DFT results

MgAl$_2$Te$_3$Se [P1, No. 1] by r2SCAN+rVV10 → main component V$_{zz}$ of the EFG tensor at Mg 0.46 ×10²¹ V/m², EFG asymmetry (Mg) 0.83, Mg quadrupolar coupling constant C$_Q$ (absolute value) 2.21 MHz, max. NQR freq. (Mg) 0.601 MHz, main component V$_{zz}$ of the EFG tensor at Se -15.1 ×10²¹ V/m², EFG asymmetry (Se) 0.78
CuAl$_4$Si [I4$_1$/amd, No. 141] by LAK → N(E) within ~0.4 eV of E$_F$ 0.278 states/eV per atom
LaPdAg$_2$In$_4$ [R$\bar{3}$m, No. 166] by r²SCAN → R at λ = 450 nm 57 %, R at λ = 550 nm 58 %, R at λ = 633 nm 60 %, R at λ = 650 nm 59 %
Y4PdIn [F-43m] by r²SCAN → In quadrupolar coupling constant C$_Q$ (absolute value) 221 MHz, max. NQR freq. (In) 36.9 MHz
K$_2$Pd$_3$Ge [R$\bar{3}$m, No. 166] by the RPA on formation and cohesion (on r2SCAN's orbitals) → formation energy E$_f$ at the RPA level -0.22 eV atom⁻¹
YBiHfO5 [P21], no spin by r2SCAN+rVV10 → cell volume per atom 14 A^3/atom
CsNa$_3$I$_4$ [Cmmm, No. 65] by r2SCAN+rVV10 → hull distance 67 meV/atom, crystal binding energy relative to isolated atoms 2.74 eV atom⁻¹, calculated density 3.79 g/cm^3, E$_{form}$ (SOC) -1.474 eV atom⁻¹
VRu$_2$Cd [Fm$\bar{3}$m, No. 225], at 10 GPa by HSE → N(E) within ~0.2 eV of E$_F$ 0.696 states/eV per atom, average Fermi velocity 3.946 10⁵ m/s
LaGdO$_2$Te [I4mm, No. 107] by r²SCAN → antiferromagnetic transition temperature 3.1 K, mean-field transition temperature T$_{MF}$ 7.9 K, Curie–Weiss θ -7.8 K, magnon bandwidth W 0.61 meV, fastest spin-wave speed 0.24 km s⁻¹
minrecordite CaZn(CO$_3$)$_2$, p-type carriers by r2SCAN with spin–orbit coupling → thermopower S with 1e+18 carriers/cm³ at 600 K 816 μV K⁻¹, thermopower S with 1e+19 carriers/cm³ at 600 K 618 μV K⁻¹, thermopower S with 1e+20 carriers/cm³ at 600 K 420 μV K⁻¹, thermopower S with 1e+21 carriers/cm³ at 600 K 225 μV K⁻¹
Cd$_2$Hg$_3$Se$_2$TeS$_2$ [Pm, No. 6], at 4.5 GPa by r²SCAN → cell volume per atom 26 A^3/atom
LaGeN$_2$F [Cmcm, No. 63], -0.8% uniaxial strain along [100] by HSE → theoretical minimum vertical band gap 2.625 eV, energy relative to the unstrained structure 0.393 meV/atom, uniaxial stress (tension positive) -0.991 GPa
C$_9$H$_9$N$_3$O$_2$ [P$\bar{1}$, No. 2] by r2SCAN+rVV10 → ΔE$_f$ -0.1 eV atom⁻¹
Hf$_6$Nb$_2$MoIn$_3$ [Cmmm, No. 65] by HSE → ΔE$_f$ -0.2 eV atom⁻¹
manganese aluminum boride MAB phase, -1.2% biaxial strain in the (001) plane by r2SCAN+rVV10 → N(E) within ~0.2 eV of E$_F$ 0.349 states/eV per atom, spin polarization P close to the Fermi level 69.23 %, maximum local spin moment 0.520 Bohr magnetons [experiment: unstrained Mn2AlB2 (Cmmm): ordered moment 0.71 μB (for Mn, 1.6 K, neutron powder diffraction)]
Ta$_3$WMo [P$\bar{1}$, No. 2] by r²SCAN → modulus of elasticity in shear 75.7 GPa, Young's modulus E 205 GPa, Poisson's ratio 0.35, calculated density 16.1 g/cm^3, bulk modulus of elasticity 235 GPa, universal elastic anisotropy index 0.07
Sc2TiAl9 [P4/mmm] by r²SCAN → modulus of elasticity in shear 78.3 GPa, Young's modulus E 186 GPa, Poisson's ratio 0.19, calculated density 3.19 g/cm^3, bulk modulus of elasticity 101 GPa, universal elastic anisotropy index 0.00
KGaAl2SnP4 [P3m1], (10-17) surface by r2SCAN+rVV10 (remark: may be polar) → γ$_{surf}$ 0.9 J m-2
Ir$_2$Te$_5$ [Pbcn, No. 60] by r2SCAN+rVV10, with independent particles → film k at 365 nm 3.05, Re(ñ) of the film at 365 nm 3.50
L12 MnPd3 [Pm-3m], (111) surface, 8.9 Å film by HISS → magnetic moment per atom 1.3 μB per atom
MnAlF5 [C2/c] by r2SCAN+U shifted to the HSE06 gap → static refractive index n(0) 1.42, optical permittivity ε$_{opt}$ 2.01, n at 589 nm 1.42, long-wavelength birefringence 0.006, 589 nm birefringence 0.007, reciprocal dispersive power 100
YMn3Si2 [C2/m] by r²SCAN → DOS at E$_F$ 0.68 per eV per atom
Cu$_6$GeNbS$_8$ [P6$_3$mc, No. 186], at 300 K by r²SCAN → median heat-carrier MFP 140 nm, median speed of heat-carrying phonons 2.2 km s⁻¹, median phonon lifetime (heat-carrying modes) 57 ps
NaMoIn$_2$F$_6$ [Fm$\bar{3}$m, No. 225] by DFT-LDA → magnetic moment per atom 0.3 μB per atom